Computed values

Crystal, Symmetry, Theory, Volume [Å³ per atom], expt.
LaB3O6, C2/c, GGA-PBEsol, 10, volume 10.53 Å³/atom (diffraction)
Y4Mg3Ag, "P4/mmm, #123", r²SCAN, 27, -